Computed values

Ba6Ni25S27 in Pm-3m | r²SCAN | theoretical density: 5.21 g/cm3 | bulk modulus: 66.9 GPa
pyrochlore scandium disilicate, H_i center | r2SCAN with HSE06 band edges | (-1/+1) defect level above the top of the valence band: 3.84 eV | (-1/+1) defect level below the bottom of the conduction band: 1.83 eV
α-zirconium tungstate, W/Zr site exchange, charge: 0 | r²SCAN | antisite pair formation energy (nearby sites): 2.76 eV
LaAu2In in #194 | r²SCAN | La 5d contribution to N(EF) in states per eV per La atom: 0.83 | La 4f contribution to N(EF) in states per eV per La atom: 0.087 | Au 5d contribution to N(EF) in states per eV per Au atom: 0.10 | In 5s contribution to N(EF) in states per eV per In atom: 0.051 | In 5p contribution to N(EF) in states per eV per In atom: 0.71
spinel mercury chromium sulfide | r2SCAN and HSE06 | frequency of the highest polar LO mode: 376 cm^-1
Mn3Ga in Fm-3m | r²SCAN | imaginary dielectric function ε2 (interband only) at 0.5 eV: 22 | imaginary dielectric function ε2 (interband only) at 0.75 eV: 19 | imaginary dielectric function ε2 (interband only) at 1 eV: 17 | imaginary dielectric function ε2 (interband only) at 1.25 eV: 23 | imaginary dielectric function ε2 (interband only) at 1.5 eV: 16 | imaginary dielectric function ε2 (interband only) at 2 eV: 10
LaGeF7 in #14 | r2SCAN shifted to the HSE06 gap | static refractive index n(0): 1.46 | high-frequency dielectric constant: 2.13 | real part of the complex refractive index at 589 nm: 1.47 | long-wavelength birefringence: 0.015 | birefringence Δn at 589 nm: 0.016 | νd: 95
La2Pd4InAl3 in #21, neutral Pd_Al center (4-fold site), 30-atom simulation cell | HSE | density of states within about 0.4 eV of the Fermi energy: 0.537 states/eV per atom
SrF2(111) [Fm-3m]/Cu2HgSiTe4(110) [I-42m] junction | r2SCAN+rVV10 | W_sep: 0.263 J/m^2 | d_min (film–substrate): 2.00 Å | interface dipole potential: -0.868 eV
TiMoO4F2 in #6 | r2SCAN+rVV10 | modulus of rigidity: 50 GPa | E: 118 GPa
lead dioxide in #62 | GGA-PBEsol | V/N: 13 Å3/atom [observed: PbO2 (P42/mnm): volume 13.88 Å³/atom (diffraction)]
CsBH4 in F-43m | HSE | calculated Eg (direct): 6.927 eV
TaVPd in #99 | GGA-PBEsol | V/N: 15 Å3/atom
Ni3GaAl in #12 | the RPA on formation and cohesion (on r2SCAN's orbitals) | energy of formation from the elements within the RPA: -0.46 eV atom⁻¹ | cohesive energy in the random-phase approximation: 4.20 eV atom⁻¹
W(110) deposited on lithiophosphate-structured Li3PO4(110) | r2SCAN+rVV10 | interfacial distance: 2.37 Å
SrRuAl4 in Pmma | r²SCAN | absorption cross section per unit volume of a small sphere in water from 400 to 700 nm: 14 μm²/μm³ | absorption cross section per unit volume of a small sphere in water from 700 to 1350 nm: 8.5 μm²/μm³
MoPt6Cu in #123 | r²SCAN | density of electronic states at εF: 0.63 per eV per atom
GaBr2I in P63/mmc, -1.5% biaxial strain in the (11-20) plane | r²SCAN | a-axis lattice constant: 4.675 Å | unit-cell parameter c: 16.98 Å | theoretical density: 3.590 g/cm3 | mean NN distance: 2.822 Å | shortest Ga–X distance (X in the first shell): 3.123 Å | maximum first-shell Ga–neighbour separation r_max: 3.136 Å
CuCm2(SO4)2(TeO3)2 in #2 | r2SCAN+U | calculated electronic band gap: 2.5 eV
SrNp2N4 in #141 | r2SCAN shifted to the HSE06 gap | static refractive index n(0): 2.56 | high-frequency dielectric constant: 6.54 | real part of the complex refractive index at 589 nm: 2.90 | long-wavelength birefringence: 0.444 | birefringence Δn at 589 nm: 0.466 | direct-transition absorption onset at α = 1 × 10⁴ cm⁻¹: 2.40 eV
MgCr2S4 in Fd-3m | r2SCAN+rVV10 | K0: 91 GPa
AlScN2 in C2/m, -1.5% biaxial strain in the (100) plane | SevenNet-l3i5 (machine-learned potential) | strain energy Es: 7.201 meV atom⁻¹ | mean in-plane normal stress in the tension-positive convention: -7.761 GPa
La2Y in #63 | r²SCAN | formation energy: 0.0 eV atom⁻¹
Y3Co2Cu in P4/mmm | r²SCAN | ħω_p: 3.21 eV | rms electron group velocity at EF: 3.92 ×10⁵ m/s | ρ0λ product: 19.9 ×10⁻¹⁶ Ω m² | lowest Drude plasma frequency: 2.25 eV | plasma frequency along the direction where it is highest: 3.60 eV | best-axis ρλ: 15.9 ×10⁻¹⁶ Ω m²
AuAg4CuSn4 in #6 | SCAN | density of states within about 0.2 eV of the Fermi energy: 0.295 states/eV per atom
SrPtSb2 in Cmcm | r2SCAN+rVV10 | density of electronic states at εF: 0.30 per eV per atom
Ca2Cu2HfS5 in #12 | r²SCAN | maximum phonon wavenumber: 345 cm^-1 | maximum longitudinal phonon frequency at the Gamma point: 343 cm^-1 | mean phonon frequency: 187 cm^-1 | Debye characteristic temperature from the first moment of the phonon spectrum: 359 K | maximum phonon gap: 0 cm^-1 | vibrational energy at 0 K: 34.8 meV atom⁻¹
rock-salt VN in Fm-3m, (311) surface, ending in half a plane of N over V | r²SCAN | half the trace of the surface stress tensor (tensile positive): 1.4 N/m
La2CuAg3Al4 in #115 | r²SCAN | V/N: 21 Å3/atom
Cu3Sn in #194, [1-100]–[11-20] shear strain: +2.25% | PET-OMAD-S (machine-learned potential) | strain energy Es: 0.322 meV atom⁻¹ | σ_shear: 0.647 GPa
Ba2CaTe3 in #164 | N12 (remark: without LO-TO splitting) | ω_max(Γ): 178 cm^-1
ReTcO6 in #225 | r²SCAN | calculated electronic band gap: 0.0 eV